{"compound": "RuBiS", "space_group": "#14", "system": "temperature: 600 K", "method": "r²SCAN", "wavenumber below which vibrational modes carry 50% of the heat current [cm^-1]": 41, "wavenumber below which vibrational modes carry 90% of the heat current [cm^-1]": 79}
{"compound": "AlSc22GdTe12S24", "space_group": "#25", "method": "r2SCAN+rVV10", "crystallographic density Dx [g/cm³]": 3.84, "signed distance to the hull of all other phases (positive above) [meV/atom]": 58, "energy of cohesion [eV atom⁻¹]": 5.28}
{"compound": "NiSbAs", "space_group": "#61", "method": "r²SCAN", "E_f [eV atom⁻¹]": -0.23}
{"compound": "K2Sb4S7", "space_group": "#15", "method": "HSE", "calculated electronic band gap [eV]": 2.08}
{"compound": "Ca5SrS6", "space_group": "#12", "method": "GGA-PBEsol", "reciprocal of the direction-averaged inverse hole effective mass [m_e]": 0.477, "polycrystalline shear modulus in the Voigt-Reuss-Hill approximation [GPa]": 40.25, "modulus of elasticity (Hill average) [GPa]": 98.65, "Poisson's ratio from the Hill-averaged bulk and shear moduli": 0.226, "longitudinal wave speed cL in a polycrystal [km s⁻¹]": 6.277}
{"compound": "Ag2SiO3", "space_group": "P212121", "method": "r²SCAN", "net spin moment [μ_B/atom]": 0.00}
{"compound": "NaKPH", "space_group": "#156", "system": "(11-20) slab, 14.9 Å thick layer", "method": "r2SCAN+D3(BJ)-ATM", "E_surf [J/m2]": 0.38}
{"compound": "SrLi2S2", "space_group": "#164", "method": "PET-OMat-S (machine-learned potential)", "polycrystalline shear modulus in the Voigt-Reuss-Hill approximation [GPa]": 31.57, "modulus of elasticity (Hill average) [GPa]": 76.32, "C11 [GPa]": 80.04, "C12 [GPa]": 20.87, "C13 [GPa]": 24.42, "C33 [GPa]": 95.42}
{"compound": "InLa2RbGeTe2", "space_group": "#194", "system": "(0001) slab", "method": "r2SCAN+rVV10", "remark": "perhaps lowered by a distortion", "E_surf [J/m2]": 0.58}
{"compound": "YLuAt6", "space_group": "Amm2", "method": "rev-vdW-DF2", "reciprocal of the direction-averaged inverse hole effective mass [m_e]": 0.936}
{"compound": "MgBi2O4", "space_group": "#12", "system": "temperature: 300 K", "method": "r²SCAN", "median vg of heat-carrying phonons along the κ_max direction [km s⁻¹]": 2.2, "median relaxation time τ of the heat carriers in the direction of maximum thermal conductivity [ps]": 4.7}
{"compound": "Cu2YLaSi2", "space_group": "#164", "method": "HSE", "calculated electronic band gap [eV]": 0.00}
{"compound": "KAgO2", "space_group": "C2/m", "method": "PBEsol+D3", "remark": "doubtful: it relaxed to a cell whose proportions differ from the given one's by over 8%", "reciprocal of the direction-averaged inverse hole effective mass [m_e]": 1.672, "polycrystalline shear modulus in the Voigt-Reuss-Hill approximation [GPa]": 23.61, "modulus of elasticity (Hill average) [GPa]": 61.59, "Poisson's ratio from the Hill-averaged bulk and shear moduli": 0.304, "longitudinal wave speed cL in a polycrystal [km s⁻¹]": 4.146}
{"compound": "LuScO3", "space_group": "Pnma", "system": "holes", "method": "r2SCAN + SOC", "highest power factor normalised by the relaxation time at 300 K [×10¹⁰ W/(m K² s)]": 19, "highest power factor normalised by the relaxation time at 600 K [×10¹⁰ W/(m K² s)]": 24, "highest power factor normalised by the relaxation time at 900 K [×10¹⁰ W/(m K² s)]": 22}
{"compound": "Os4LaSb12", "space_group": "#204", "method": "revPBE+D3", "longitudinal sound speed [km s⁻¹]": 4.45, "shear sound velocity [km s⁻¹]": 2.44, "Debye temp. [K]": 281, "observed": "Debye temperature 270 K (single crystal, calorimetric, relaxation calorimetry)"}
{"compound": "Ti4C3N", "space_group": "#166", "system": "(01-12) slab, half a plane of C termination above 2 Ti", "method": "r²SCAN", "outward shift δz of outer C atoms with respect to mid-slab [Å]": -0.08}
{"compound": "Ti2AgAl5", "space_group": "P4/mmm", "system": "Fe substituting for Al (next to 8 Al and 4 Ti), 1 in 20", "method": "BEEF-vdW", "density of states within about 0.4 eV of the Fermi energy [states/eV per atom]": 0.485, "spin polarization near the Fermi level [%]": -7.87, "net spin magnetization integrated over the cell [μ_B]": 2.097, "largest local magnetic moment (spin contribution) [μ_B]": 2.150}
{"compound": "KNa2ScI6", "space_group": "R3", "system": "neutral I vacancy (site 2 of 2), 30-atom cell", "method": "GGA-PBEsol", "net spin magnetization integrated over the cell [μ_B]": 1, "largest local magnetic moment (spin contribution) [μ_B]": 0.460}
{"compound": "Pt6Ba2BAs", "space_group": "#166", "method": "r²SCAN", "Ba 5p electron count per atom (filled states)": 6.0, "band center ε_5p − EF of occupied Ba states [eV]": -13.23, "Pt 5d electron count per atom (filled states)": 9.0, "band center ε_5d − EF of occupied Pt states [eV]": -3.23, "B 2p electron count per atom (filled states)": 2.7, "band center ε_2p − EF of occupied B states [eV]": -4.42}
{"compound": "PuCe2N4", "space_group": "#55", "method": "r²SCAN", "depth of the opposite-spin VBM below the overall VBM [eV]": 1.01, "onset of opposite-spin states above the bottom of the conduction band [eV]": 0.13}
{"compound": "BiAgBaS3", "space_group": "#11", "method": "HISS", "effective mass of electrons [m_e]": 0.38}
{"compound": "SrCdP4O12", "space_group": "P21/c", "method": "r²SCAN", "effective mass of electrons [m_e]": 0.57}
{"compound": "LiZrNiGa", "space_group": "F-43m", "method": "r²SCAN", "bulk/shear modulus ratio": 1.52, "speed of sound (longitudinal) [km s⁻¹]": 5.89, "vt [km s⁻¹]": 3.49, "Debye velocity [km s⁻¹]": 3.87, "Debye temp. [K]": 477, "κL,min [W/mK]": 1.2}
{"compound": "MgPbKCl6", "space_group": "#163", "method": "HSE", "size of the largest magnetic moment inside any lead atomic sphere [μ_B]": 0.20, "size of the largest magnetic moment inside any chlorine atomic sphere [μ_B]": 0.11}
{"compound": "Zn2LaCsBr8", "space_group": "#148", "method": "r2SCAN+rVV10", "mean atoms-in-molecules (AIM) basin volume for Cs [Å3]": 39.7, "mean atoms-in-molecules (AIM) basin volume for La [Å3]": 21.9, "mean atoms-in-molecules (AIM) basin volume for Zn [Å3]": 13.8, "mean atoms-in-molecules (AIM) basin volume for Br [Å3]": 38.4}
{"compound": "Sc5GeS5", "space_group": "C2/m", "method": "r²SCAN", "bulk modulus [GPa]": 84}
{"compound": "rock-salt BaS", "space_group": "#225", "system": "missing S atom", "method": "r2SCAN+rVV10 with HSE06 band edges", "remark": "further charges may be stable", "ZPL energy for hole capture by the +1 charge state [eV]": 1.73, "mean phonon energy ħω for hole capture at q = +1 [meV]": 19}
{"compound": "PdN2O2", "space_group": "#166", "method": "r2SCAN+rVV10", "m*_DOS (electrons) [m_e]": 10, "conduction-band effective DOS at 300 K [cm⁻³]": 8.4e+20, "energy offset of the second conduction band from the first [eV]": 0.67, "hole effective mass mh* [m_e]": 6.6, "hole density-of-states effective mass [m_e]": 12, "effective density of states in the valence band at 300 K [cm⁻³]": 1.1e+21}
{"compound": "Pd4MgAs2", "space_group": "#1", "system": "neutral missing As atom (site 2 of 4), 28-atom supercell, referenced to the pure elements", "method": "GGA-PBEsol", "formation energy E_f [eV]": 1.46}
{"compound": "a-B0.6Lu0.4O1.5 deposited on GaN", "method": "r2SCAN with hybrid band edges", "remark": "a learned potential made the glass; this method failed a lab check: barrier for electrons", "conduction band lineup (B0.6Lu0.4O1.5 measured from GaN) [eV]": 3.195}
{"compound": "BaRhNp2S4", "space_group": "Cmcm", "method": "HSE", "calculated electronic band gap [eV]": 0.00}
{"compound": "Co4B2S6O25", "space_group": "#2", "method": "r2SCAN+U", "E_f [eV atom⁻¹]": -1.66}